Simulation summary

| crystal | symmetry | system | experiment | method | remark | result |
|---|---|---|---|---|---|---|
| palmierite (lead potassium sulfate) | - | - | volume = 13.72 Å³/atom (diffraction) | r²SCAN | - | cell volume per atom 14 Å^3/atom |
| CuNb3O8 | P21/c | O self-interstitial, in the growth that favours it most | - | r2SCAN with HSE06 band edges | further charges may be stable | defect formation energy at mid-gap 1.57 eV |
| Rb3Sc3HfSe8 | R-3m | at 600 K | - | r2SCAN+rVV10 | - | phonon frequency below which 50% of the heat is carried for a grain size of 100 nm 43 cm^-1; phonon frequency below which 90% of the heat is carried for a grain size of 100 nm 205 cm^-1 |
| delafossite CuFeO2 | R-3m | start: r²SCAN | - | G0W0 from r2SCAN | - | CBM spin splitting (G0W0, r²SCAN starting point) 0.00 eV; quasiparticle spin splitting of the VB edge in r²SCAN-based G_0W_0 0.00 eV |
| perovskite barium zirconium trisulfide | Pnma | La substitutional on Ba, in the growth that favours it most | - | r2SCAN+rVV10 with HSE06 band edges | - | defect formation energy at mid-gap -0.91 eV |
| ScTaAl2 | Pmmm | - | - | r²SCAN | - | asymptotic Curie temperature 197 K |
| Ir2Si (010)/triclinic HfZrO4 (001) [baddeleyite (001)] | - | - | - | r2SCAN+rVV10 with HSE06 band edges | this method failed a lab check: a barrier's change between two metals on one substrate | n-type Schottky barrier 1.49 eV; p-type Schottky barrier 3.88 eV |
| ScVF7 | Cmcm | - | - | r2SCAN+U | - | AFM–PM transition temperature TN 1.9 K; T_MFA 4.6 K; asymptotic Curie temperature -4.6 K; width of the magnon spectrum 2.4 meV; largest spin-wave velocity 1.5 km s⁻¹ |
| KSrLaTe7 | Cmcm | - | - | r²SCAN | - | second-largest principal plasma energy ħω_p as a fraction of the largest 0.99; planar-surface αs 36 %; plasmonic FOM (−Re ε/Im ε) at 1064 nm 5.59; 1064 nm reflectivity 70 %; polarization contrast in reflectance at 1064 nm 76 points |
| BiCuNpO6 | P-31c | - | - | r²SCAN | - | dNN(Cu–O) 2.01 Å; dNN(Np–O) 2.06 Å; dNN(Bi–O) 2.35 Å |
| ScPd2Au | Pmmn | - | - | r²SCAN | metallic, and in good metals electrons carry most of the heat | ratio of bulk modulus to shear modulus 3.21; longitudinal speed of sound 4.34 km s⁻¹; S-wave velocity VS 2.03 km s⁻¹; mean sound speed 2.29 km s⁻¹; TD 268 K; glass limit of κ_lat 0.72 W/m-K |
| C6H20CuMnO16 | P-1 | - | - | HSE06 | - | theoretical Eg (direct) 3.73 eV |
| K2Li2ZrO4 | C2/m | - | - | r²SCAN | - | electric field gradient Vzz at K -2.28 ×10²¹ V/m²; asymmetry parameter of the electric field gradient at K 0.12; modulus of the potassium nuclear quadrupole coupling e²Qq/h 3.32 MHz; highest K NQR frequency 1.66 MHz; electric field gradient Vzz at Li 0.09 ×10²¹ V/m²; asymmetry parameter of the electric field gradient at Li 0.86 |
| La2Pd4InGe3 | P-4m2 | - | - | r²SCAN | - | bulk modulus 111 GPa |
| B5H9 (pentaboron nonahydride) | I4mm | - | - | HSE06+BSE | - | ground-state direct-exciton binding energy 1.863 eV; lowest bright exciton energy 5.035 eV; 589 nm reflectivity 7.575 %; refractive index at 589 nm 1.760 |
| AlTa3O9 | Pmc21 | - | - | r²SCAN | - | volumetric mass density 7.71 g/cc; decomposition energy ΔEd (compound minus competing phases) 136 meV/atom; cohesive energy 7.09 eV per atom |
| TiCoPd2 | P4/mmm | - | - | r²SCAN | - | titanium site moment -0.56 μ_B; cobalt site moment 1.57 μ_B; palladium site moment 0.06 μ_B |
| Ho3ScO6(21-34) | R-3 | - | - | r²SCAN | - | surface energy γ 1.4 J m⁻² |
| ZrTiGe2O8 | I-4 | - | - | DD-r2SCANH | - | theoretical Eg^dir 4.957 eV |
| Sc4SeS5 | C2/m | Sc-site vacancy, site 4i at 0.49 0 0.73 | - | r2SCAN with HSE06 band edges | further charges may be stable | ZPL for capture of a valence-band hole (initial charge state -2) 0.62 eV; classical barrier ΔEb for non-radiative hole capture in the -2 charge state 0.00 eV |
| La5Nb2O12 | C2/m | - | - | r²SCAN | - | average on-site harmonic force constant for lanthanum 194 N/m; average on-site harmonic force constant for niobium 397 N/m; average on-site harmonic force constant for oxygen 150 N/m |
| MnB2S4O16 | P21/c | - | - | r2SCAN+U | - | one-dimensional r.m.s. amplitude of vibration of manganese atoms at 298 K 0.104 Å; one-dimensional r.m.s. amplitude of vibration of boron atoms at 298 K 0.103 Å; one-dimensional r.m.s. amplitude of vibration of sulfur atoms at 298 K 0.099 Å; one-dimensional r.m.s. amplitude of vibration of oxygen atoms at 298 K 0.134 Å |
| alpha-germanium(II) telluride | R3m | Ti substitutional on Ge, in the growth that favours it most | - | r2SCAN+rVV10 with HSE06 band edges | - | E_form at the VBM (q = +2) 1.05 eV; E_form at the VBM (q = +1) 1.11 eV; E_form at the VBM (q = 0) 1.43 eV; E_form at the VBM (q = -3) 4.25 eV; E_form at the VBM (q = -4) 5.18 eV |
| CoNiPd | I4mm | - | - | r²SCAN | - | ratio of absorption cross-section to particle volume for a small sphere suspended in water at wavelengths of 400 to 700 nm 15 μm²/μm³; ratio of absorption cross-section to particle volume for a small sphere suspended in water at wavelengths of 700 to 1350 nm 3.0 μm²/μm³ |
| cubic CdS (110)/InGaAs2 (112) [zincblende (110)] heterointerface, lattice match 2 | - | - | - | r2SCAN+rVV10 with dielectric-dependent hybrid r2SCAN band edges | not checked against measurements | valence band offset (CdS relative to InGaAs2) -1.69 eV; conduction band offset (CdS relative to InGaAs2) 0.33 eV |
| La2NiPd | P21/m | - | - | r²SCAN | - | interband part of Im ε(ω) at a photon energy of 0.5 eV 39; interband part of Im ε(ω) at a photon energy of 0.75 eV 25; interband part of Im ε(ω) at a photon energy of 1 eV 18; interband part of Im ε(ω) at a photon energy of 1.25 eV 19; interband part of Im ε(ω) at a photon energy of 1.5 eV 21; interband part of Im ε(ω) at a photon energy of 2 eV 20 |
| Sr2Sn | Pnma | at 600 K | - | r²SCAN | - | heat-carrier mean free path (median) 5.6 nm; median group velocity vg of the heat carriers 1.6 km s⁻¹; median relaxation time of heat-carrying phonons 3.3 ps |
| CuZn2 | Cmcm | - | - | r²SCAN | - | Cu 3d partial density of states at the Fermi level per eV per Cu atom 0.078; Zn 3d partial density of states at the Fermi level per eV per Zn atom 0.006 |
| Pt (platinum) | R-3m | - | - | LDA | - | minimum optical phonon frequency ω_min at the Γ point (imaginary modes negative) 19.19 cm^-1 |
| K2Na5F | P-3m1 | - | - | r²SCAN | - | G 3 GPa; elastic modulus (E) 8 GPa |
| BiSb3Se6 | P21/m | - | - | HSE06 | - | theoretical Eg (direct) 1.08 eV; theoretical Eg^SOC 0.56 eV; theoretical direct gap Eg,dir with spin-orbit coupling included 0.79 eV |
| Ba2Fe3O8 | P-1 | - | - | r2SCAN+U and HSE06 | - | high-frequency dielectric constant 5.39; ε_ion 13.8; refraction index 2.32; birefringence 0.728; sub-bandgap reflectance 0.158; clamped-ion polarisability 25.9 Å³ per formula unit |